Computed values

Task: estimate the PET-OMAD-S (machine-learned potential) result for L11 NiCu (R-3m, rhombohedral).
Answer: compression modulus 190 GPa

Task: estimate the PBEsol result for rhombohedral ordered Mg0.5Zn0.5Se (R-3m, rhombohedral) (-3.6% uniaxial strain along [0001]).
Answer: compression modulus 79 GPa

Q: What does PET-OMAD-S (machine-learned potential) give for cubic PtAs2 (platinum diarsenide) (Pa-3, cubic)?
A: The compression modulus is 143 GPa.
As measured, it has a bulk modulus of 220 GPa (high-pressure equation of state).

Task: estimate the PET-OMAD-S (machine-learned potential) result for HgZnTe2 (P-4m2).
Answer: compression modulus 45 GPa

Q: What does r²SCAN give for rhombohedral Fe3CoSi4 (R3, rhombohedral) (no spin)?
A: The compression modulus is 242 GPa.

Q: What does r²SCAN+rVV10 give for KBOS (Ima2)?
A: The compression modulus is 19 GPa.

Task: estimate the PET-OMAD-S (machine-learned potential) result for zinc-blende Si0.5Ge0.5.
Answer: compression modulus 77 GPa

Q: What does r²SCAN give for rhombohedral MoBe3 (R-3m, rhombohedral)?
A: The compression modulus is 184 GPa.

Q: What does r²SCAN give for rhombohedral NiTiF6 (R-3, rhombohedral)?
A: The compression modulus is 24 GPa.

Task: estimate the r²SCAN result for rhombohedral RuNbCN (R3m, rhombohedral).
Answer: compression modulus 264 GPa

Task: estimate the PBEsol result for cubic WSi2Ru (Fm-3m, cubic).
Answer: compression modulus 254 GPa

Task: estimate the PBEsol result for tetragonal Ti2VC2N (I4mm, tetragonal).
Answer: compression modulus 296 GPa

Task: estimate the PBEsol result for rhombohedral ordered Cd0.5Mg0.5Se (R3m, rhombohedral).
Answer: compression modulus 50 GPa

Q: What does PBEsol give for cubic Zr4CN3 (Pm-3m, cubic)?
A: The compression modulus is 262 GPa.

Q: What does PBE give for tetragonal ErCo4B4 (P42/nmc, tetragonal)?
A: The compression modulus is 235 GPa.

Task: estimate the PBEsol result for hcp tin.
Answer: compression modulus 55 GPa
Measurements on Sn (β, I41/amd) find a bulk modulus of 58.2 GPa (293 K).

Task: estimate the r²SCAN result for cubic Ba2ZnTeO6 (Fm-3m, cubic).
Answer: compression modulus 133 GPa
As measured, Ba2ZnTeO6 (12-layer polytype, R-3m) has a bulk modulus of 108 GPa (powder, synchrotron X-ray diffraction in a diamond anvil cell with neon).

Q: What does PBE give for tetragonal TiHfCN (P4/mmm, tetragonal)?
A: The compression modulus is 252 GPa.

Task: estimate the r²SCAN result for orthorhombic LuAlB4 (Cmmm, orthorhombic).
Answer: compression modulus 188 GPa

Task: estimate the MACE-MPA-0 (machine-learned potential) result for tetragonal VZr2N3 (I4/mmm, tetragonal) (remark: not the ground state).
Answer: compression modulus 238 GPa

Task: estimate the PET-OMAD-S (machine-learned potential) result for monoclinic ordered PbS0.4Se0.6 (C2/m, monoclinic).
Answer: compression modulus 49 GPa

Q: What does PBEsol give for Y3GaN4 (P-4m2)?
A: The compression modulus is 124 GPa.

Q: What does r²SCAN give for hexagonal ordered W0.5Mo0.5N (P63/mmc, hexagonal) (no spin)?
A: The compression modulus is 381 GPa.

Q: What does PBEsol give for ZnSiN2 (R-3m) (-2% biaxial strain in the (11-20) plane)?
A: The compression modulus is 289 GPa.

Task: estimate the PET-OMAD-S (machine-learned potential) result for MoWC (Pmn21).
Answer: compression modulus 305 GPa

Task: estimate the PBEsol result for InN (indium nitride) (-3% biaxial strain in the (0001) plane).
Answer: compression modulus 159 GPa
Experimentally, unstrained InN (wurtzite, P63mc) has a bulk modulus of 144 GPa (X-ray diffraction).

Task: estimate the PBEsol result for cubic ordered InSb0.75As0.25 (P-43m, cubic).
Answer: compression modulus 45 GPa

Task: estimate the PBEsol result for NaCl-type tin antimonide.
Answer: compression modulus 60 GPa

Task: estimate the r²SCAN result for rhombohedral LiTaSe2 (R3m, rhombohedral).
Answer: compression modulus 73 GPa

Q: What does PBEsol give for Ge (germanium) (at 4.5 GPa)?
A: The compression modulus is 89 GPa.
When Ge (diamond structure, Fd-3m) at ambient pressure is measured, the bulk modulus is 77 GPa (single crystal).

Task: estimate the PBEsol result for Fe2ZrSi2 (I4/mmm).
Answer: compression modulus 198 GPa

Task: estimate the PET-OMAD-S (machine-learned potential) result for tetragonal ordered Zr0.5Ti0.5O2 (I41/amd, tetragonal).
Answer: compression modulus 194 GPa
Experiment gives Zr0.5Ti0.5O2 (columbite-type (alpha-PbO2), disordered cations, Pbcn) a bulk modulus of 144 GPa (ceramic, 300 K, high-pressure x-ray diffraction).